Compound  Symmetry  System  experiment  Method  Remark  Result
TiMn2Ga5  I4/mmm  -  -  r2SCAN  -  calculated bandgap 0.00 eV
InSbS3  Pnma  -  -  AMSET (on r2SCAN's bands)  -  electron mobility in the photodiode 33.5 cm²/Vs; mobility μp of holes in the photodiode material 6.8 cm²/Vs
ZrCrSb  Pnma  -  -  r2SCAN+rVV10  -  maximum local spin moment 3.399 Bohr magnetons
SnGe6Si  Cm  neutral Ge vacancy (site 1 of 12), 32-atom cell  -  r2SCAN  -  mean outward relaxation of the nearest neighbours around the defect -0.480 angstrom; maximum host-atom displacement 1.938 angstrom
Ca3VO4  P2/c  -  -  PBEsol  without LO-TO splitting  top zone-centre optical mode 496 cm^-1
YInSTe  R3m  -  -  LDA  -  lowest optical phonon frequency at Γ (imaginary shown as negative) 62.28 cm^-1
gamma-GeSe  -  at 600 K  -  r2SCAN+rVV10  -  cutoff frequency for 50% of the phonon heat transport 51 cm^-1; cutoff frequency for 90% of the phonon heat transport 102 cm^-1
RbSc(SeO4)2  P-3  -  -  r2SCAN  -  electron effective mass in the ab plane 1.6 m_e; electron effective mass along c 32 m_e
Na4BeAlSi4O12Cl  I-4  neutral v(Si) defect, 46-atom cell, from the pure elements  -  SevenNet-0 (machine-learned potential)  -  formation enthalpy 15.09 eV
SrTiO3  R-3  -1.5% biaxial strain in the (10-10) plane  unstrained SrTiO3 (cubic perovskite, Pm-3m): electronic permittivity 5.1 (single crystal, ellipsometry); unstrained SrTiO3 (cubic, Pm-3m): refractive index 2.409 (at 589 nm, synthetic)  r2SCAN  -  lowest optical phonon frequency at Γ (imaginary shown as negative) 140.5 cm^-1; mean electronic dielectric constant ε∞ 4.323; static refractive index n(0) averaged over directions 2.079
Co2Sn2Ge  Pmma  -  -  PET-MAD, harmonic, on a structure that the potential relaxed and DFT didn't  -  MLIP-predicted lowest ω_opt(Γ) (< 0 if imaginary) 54 cm^-1; highest Γ-point phonon frequency without LO-TO splitting (machine-learning potential) 327 cm^-1; MLIP-predicted frequency of the softest cell-doubling mode (negative for an unstable mode) 24 cm^-1; imaginary soft-mode frequency from an ML potential (most negative value, 0 if none) 0 cm^-1; upper limit of the phonon spectrum predicted by an ML potential 355 cm^-1; first moment of the normalised phonon DOS from a machine-learned potential 164 cm^-1
NaTl3Cr2O8  P-3m1  -  -  r2SCAN  -  energy spacing of the two uppermost valence bands 0.30 eV
VCrMnGe  F-43m  (110) surface, 4.1 Å film  -  PBEsol  doubtful  density of states within about 0.2 eV of the Fermi energy 0.899 states/eV per atom; DOS spin polarization near EF -6.36 %; maximum local spin moment 1.893 Bohr magnetons
BaLaZn4  P6/mmm  -  -  r2SCAN  -  R at λ = 450 nm 51 %; R at λ = 550 nm 57 %; R at λ = 633 nm 62 %; R at λ = 650 nm 61 %
Cd5MnO4(OH)7F2  P3m1  -  -  r2SCAN+rVV10  -  K0 50 GPa
rhombohedral B4C  R-3m  -  -  r2SCAN+SOC  -  undoped a-axis Seebeck coefficient at 900 K -27 μV/K; c-axis Seebeck coefficient αc (undoped, T = 900 K) 796 μV/K
BaCu2S2  P-3m1  -  -  HSE06  -  formation energy per atom -1.07 eV per atom
NbNCl  Pmmn  -  -  r2SCAN  -  net spin moment 0.00 μB per atom
Y6P5Se  C2/m  -  -  r2SCAN  -  ρ × λ (worst axis) 37.1 ×10⁻¹⁶ Ω m²
ScPtP  P-6m2  -  -  PET-OMAD-S (machine-learned potential)  -  lowest optical phonon frequency at Γ (imaginary shown as negative) 24.05 cm^-1
C16H17ClO4  P-1  -  -  r2SCAN+rVV10  -  E_hull 243 meV per atom; atomization energy per atom 4.83 eV per atom; density 1.42 g/cm^3
Ti2Ir3In2  R-3m  -  -  r2SCAN  -  3d orbital population per Ti atom (occupied states) 2.8; occupied Ti 3d band center relative to the Fermi level -2.82 eV; 5d orbital population per Ir atom (occupied states) 8.0; occupied Ir 5d band center relative to the Fermi level -3.23 eV; 5s orbital population per In atom (occupied states) 1.1; occupied In 5s band center relative to the Fermi level -6.52 eV
Fm-3m Al(111) on P41212 SiO2(101)  -  -  Al on SiO2 (amorphous): Schottky barrier for electrons 3.2 eV (typical value)  r2SCAN+rVV10 with HSE06 band edges  this method failed a lab check: a barrier's change between two metals on one substrate  ΦBn 2.61 eV; ΦBp 4.94 eV
CsGaUO2(PO4)2  P-1  -  -  r2SCAN shifted to the HSE06 gap  -  n∞ 1.60; ε∞ 2.57; index of refraction n for 589 nm light 1.62; static electronic birefringence 0.072; birefringence (λ = 589 nm) 0.070; Abbe value 48
Ba2Au3Ga  Fmmm  -  -  r2SCAN  -  4p orbital population per Ga atom (occupied states) 2.6; occupied Ga 4p band center relative to the Fermi level -2.32 eV
Y2Ag2Te3Se  Cm  -  -  r2SCAN+rVV10 and r2SCAN  -  electron–LO-phonon coupling constant αe 1.16; stabilisation energy of the electron polaron 26 meV; polaron mass for electrons 0.97 m_e; Fröhlich electron-phonon coupling parameter for holes 0.773; binding energy E_pol of a hole polaron 17 meV; hole polaron effective mass 0.44 m_e
BeInAlSe4  I-4  Sn(In) defect, 1 in 8  -  r2SCAN+D3(BJ)  -  calculated max. energy gap near EF 1.380 eV; calculated E_gap (HOMO-LUMO) 0.000 eV
La2CuPN  P21/m  -  -  r2SCAN  -  real part of the dielectric constant at a wavelength of 633 nm 5.4; imaginary part of the dielectric constant at a wavelength of 633 nm 7.6
Nb2Se  C2/m  -  -  r2SCAN  -  formation energy per atom -0.62 eV per atom
RbNaCd3O4  Cm  -  -  r2SCAN+SOC  -  valence-band spin splitting 0.00 meV; linear spin-splitting coefficient for holes 0.07 eV Å; conduction-band spin splitting 0.00 meV
InGaAs2  I-42d  -  -  r2SCAN  -  hole Fröhlich polaron binding energy 6 meV; binding energy Eb of the Frohlich electron polaron 2 meV
melt-quenched amorphous HfSiNO (atomic ratio Hf:Si:N:O = 18.2:18.2:18.2:45.5)  -  As(Si) defect, mean over sites  -  HSE06  this method failed its lab check in oxides; a learned potential made the glass  (1+/0) charge transition level above the VBM 2.98 eV; (1+/0) charge transition level below the CBM 1.41 eV; (0/1-) charge transition level above the VBM 1.12 eV; (0/1-) charge transition level below the CBM 3.26 eV; (1+/1-) charge transition level above the VBM 2.05 eV; (1+/1-) charge transition level below the CBM 2.34 eV